Simulation summary

Q: What does DFT (r2SCAN) give for HfZrN<sub>2</sub> [P-6m2]?
A: The ΔH<sub>f</sub> is -1.9 eV/atom.

Q: What does PBE+D3(BJ) give for a two-dimensional structure of Bi<sub>2</sub>Sb<sub>2</sub>Se<sub>3</sub>Te<sub>3</sub> [Pm] (2 layers)?
A: The cleavage energy is 0.5 J/m^2.

Q: What does at 0 K, LDA give for Li<sub>3</sub>Al<sub>2</sub>Nb<sub>3</sub>O<sub>12</sub> [R3]?
A: The max. clamped EO coefficient r<sub>ij</sub> is 20.05 pm/V, the maximum n³r (clamped) is 248.2 pm/V and the max. n³r^S/ε (ε parallel to the field) is 6.43 pm/V.

Task: estimate the GW (G0W0 from PBE) result for CuAu-ordered GaAlN<sub>2</sub> (+1.5% uniaxial strain along [001]).
Answer: calculated VBM–CBM gap 4.0 eV

Task: estimate the DFT (r2SCAN) result for FeBe<sub>2</sub>Al<sub>2</sub> [C2/m].
Answer: density ρ 3.43 g/cm^3, cohesive energy (E<sub>coh</sub>) 3.84 eV/atom and N(E<sub>F</sub>) 0.215 per eV per atom

Task: estimate the DFT (LDA) result for Ga<sub>4</sub>Se<sub>3</sub>S [P3m1] (-3.6% biaxial strain in the (0001) plane).
Answer: min. optical phonon freq. at Γ (imag. as negative) 19.22 1/cm

Q: What does PBE+U give for EuCo<sub>2</sub>NiSn<sub>2</sub> [P-62m]?
A: The highest spin moment of any atom is 6.710 Bohr magnetons.

Task: estimate the DFT-PBEsol result for fcc Ir [Fm-3m].
Answer: Poisson's ratio (Hill) 0.243, longitudinal wave velocity of the polycrystalline aggregate 5.618 km s⁻¹, aggregate shear-wave velocity V<sub>S</sub> 3.275 km s⁻¹ and Debye temperature from elastic constants 447.9 K
Experiment gives it a Poisson's ratio of 0.26 (fcc, 298 K, annealed), a longitudinal speed of sound of 5.38 km/s (298 K), a transverse speed of sound of 3050 m/s (fcc) and a Debye temperature of 420 K (low-temperature value).

Task: estimate the DFT-PBEsol result for wurtzite CdS [P6<sub>3</sub>mc].
Answer: unit-cell parameter a 4.118 Å, c-axis length 6.703 Å, density ρ 4.874 g/cm^3, average nearest-neighbour interatomic distance 2.518 Å and closest interatomic contact involving cadmium 2.518 Å
Experiment gives it a = 4.136, c = 6.714 Å and a density of 4.82 g/cm³ (hexagonal, 298 K).

Q: What does r2SCAN+rVV10 give for Ba(OH)<sub>2</sub>·H<sub>2</sub>O [Pmc2<sub>1</sub>]?
A: The calculated VBM–CBM gap is 5.1 eV.

Q: What does DFT (r2SCAN) give for K2CaCuF6 [P4/mmm]?
A: The density ρ is 3.27 g/cm^3, the ΔE vs. competing phases is 48 meV per atom and the cohesive energy (E<sub>coh</sub>) is 4.31 eV/atom.

Q: What does DFT (r2SCAN) give for Ru<sub>3</sub>B<sub>2</sub> [P6<sub>3</sub>/mmc]?
A: The maximum local moment m<sub>max</sub> is 0.10 Bohr magnetons, the net magnetization is 0.05 T, the magnitude of the spin polarization at the Fermi level is 9 % and the E(lowest non-FM order) − E(FM) is 0.6 meV per magnetic atom.